Calculated properties

MgAl₂SiN₄ (space group No. 121), antisite Mg on the Al sublattice (Mg_Al) / r²SCAN with HSE06 band edges (remark: further charges may be stable) / zero phonon line (electron capture at charge 0): 3.35 eV / relaxation energy (electron capture at charge 0): 0.67 eV / mean phonon energy (electron capture at charge 0): 81 meV / lower bound on the Huang Rhys factor (electron capture at charge 0): 8.2 / classical barrier to nonradiative capture (electron capture at charge 0): 2.69 eV / emission peak if radiative (electron capture at charge 0): 2.68 eV
KCrP₂Se₄S₃ (space group No. 5) / r²SCAN+rVV10 / electron density of states mass: 5.4 m_e / effective density of conduction states at 300 K: 3.2e+20 per cm³ / distance to the next conduction band of its spin: 0.05 eV / hole mass: 4.5 m_e / hole density of states mass: 3.9 m_e / effective density of valence states at 300 K: 2e+20 per cm³
HfZrNiIr (space group No. 216) / r2SCAN meta-GGA / colour CIELAB (L*): 68 / colour CIELAB (a*): 7 / colour CIELAB (b*): -2 / colour CIELAB (C*): 7
RuI₂Br (space group No. 38) / HSE06 hybrid DFT / calculated least direct gap: 0.88 eV / calculated band gap with spin-orbit coupling: 0.81 eV / calculated least direct gap with spin-orbit coupling: 0.81 eV
Al–O glass (40 at.% Al and 60 at.% O), Ca interstitial (Caᵢ), averaged over sites / HSE06 hybrid DFT (remark: this method failed its lab check; a learned potential made the glass; only 1 of 6 sites gave a value) / effective correlation energy U (charge +1): 0.11 eV
SrCuP2O7 (space group P21/c) / HSE06 hybrid DFT / electronic permittivity: 2.81 / refractive index: 1.68 / birefringence: 0.061 / reflectance below the gap: 0.064 / electronic polarisability: 12.3 Å³ per formula unit
TeSeO₄ (space group No. 9) / r2SCAN meta-GGA / elastic constant (C46): -6.4 GPa
CoRhNbO₆ (space group No. 102) / HSE06 hybrid DFT / calculated least direct gap: 1.00 eV
Zr₃Sn₂S₈ (space group No. 12) / r²SCAN+rVV10 / volume: 24.4 Å³/atom
CeFeF₆ (space group No. 225) / r²SCAN+U / energy above hull: 80 meV/atom / density: 3.37 g/cm³
C15 ZrW₂ (111)/cubic LaPd₃ (111) / r²SCAN+rVV10 / work of separation: 4.34 J/m² / shortest distance across: 2.78 Å / contact potential: 1.65 eV
NbVMo (space group No. 107) / r2SCAN meta-GGA / resistivity times mean free path along worst axis: 9.25 ×10⁻¹⁶ Ω m²
CsUTeO₆ (space group No. 74) / r2SCAN meta-GGA / energy above hull: 0.0 meV/atom / cohesive energy: 5.13 eV/atom / density: 6.29 g/cm³ / formation energy with spin-orbit coupling: -2.315 eV/atom
HfTe₆Cl₆ (space group No. 57) / r²SCAN+rVV10 / formation energy: -1.01 eV/atom
(100)-oriented Ir₄Ge₅ surface (space group No. 116), top layer Ge, then Ge and Ge, from the bulk band edges / HSE06 hybrid DFT / surface electron affinity: 4.17 eV
TiWCu₂Ge₄ (space group No. 99) / DFT (PBEsol) / volume: 14.4 Å³/atom
potassium plumbate (space group No. 62), at a temperature of 300 K / r2SCAN meta-GGA / lattice thermal conductivity (a): 2.4 W/(m K) / lattice thermal conductivity (b): 1.4 W/(m K) / lattice thermal conductivity (c): 0.98 W/(m K)
MgPdAgGe (space group No. 216) / r2SCAN meta-GGA / plasma frequency: 6.23 eV / rms Fermi velocity: 9.67 ×10⁵ m/s / resistivity times mean free path: 12.3 ×10⁻¹⁶ Ω m²
orthorhombic perovskite CaCrO₃ / r²SCAN+U / volume: 10.5 Å³/atom
LaNiIO₆ (space group No. 149), at a temperature of 300 K / r2SCAN meta-GGA / frequency below which heat is carried in 100 nm grains (50%): 75 cm-1 / frequency below which heat is carried in 100 nm grains (90%): 229 cm-1
copper niobium selenide (space group No. 121) / r2SCAN meta-GGA / calculated band gap: 0.32 eV [expt.: Cu3NbSe4 (P-43m): band gap = 2.14 eV (powder, optical absorption)]
(100)-oriented PrTiGe surface (space group No. 129), slab thickness = 4.0 Å / PBEsol+SOC / largest spin moment on one atom: 2.164 μB / largest orbital moment on one atom, in size: 1.572 μB
MgNi9O10 (space group P-1) / HSE06, on the structure from r²SCAN+U, of the electrons alone, at long wavelengths / refractive index: 2.201 / birefringence: 0.006
Na₆MnO₄ (space group No. 186) / r2SCAN meta-GGA / largest atomic moment: 3.81 μB / magnetisation: 0.00 T / lead of parallel spins over the best other order: -1 meV per magnetic atom
cubic YSe (100)/rock-salt NiO (100) / r²SCAN+rVV10 / shortest distance across: 2.17 Å / interface dipole: -1.27 eV
C4H6FO6Tb (space group C2/m) / r²SCAN+rVV10 (remark: 4f levels left out) / calculated layer band gap: 5.28 eV / calculated layer least direct gap: 5.29 eV
V₂MoO₈ (space group No. 8) / r²SCAN and r²SCAN+rVV10 / largest electrons' part of the Pockels coefficient: 1.55 pm/V
LiMgIn₂Br₅ (space group No. 36) / r²SCAN+rVV10 / electrons per atom (filled shells, In 5s): 1.9 / band centre from the valence band top (filled shells, In 5s): -2.75 eV / electrons per atom (filled shells, In 5p): 0.9 / electrons per atom (filled shells, Br 4p): 5.6 / band centre from the valence band top (filled shells, Br 4p): -3.04 eV
Ga₂Te₂S (space group No. 44) / r²SCAN+rVV10 / band centre from the valence band top (filled shells, Te 5p): -2.37 eV / electrons per atom (filled shells, S 3p): 4.6 / band centre from the valence band top (filled shells, S 3p): -2.24 eV
FeCrO₂Cl₂ (space group No. 25) / r²SCAN+U+rVV10 / hole mass (along b): 0.50 m_e / hole mass (along a): 4.8 m_e
Hg₂Mn₃O₈ (space group No. 12) / r²SCAN+U / volume: 11.7 Å³/atom
Sr₆MgSi₂ (space group No. 71) / r2SCAN meta-GGA / electrons outside the atoms per formula unit: 0.67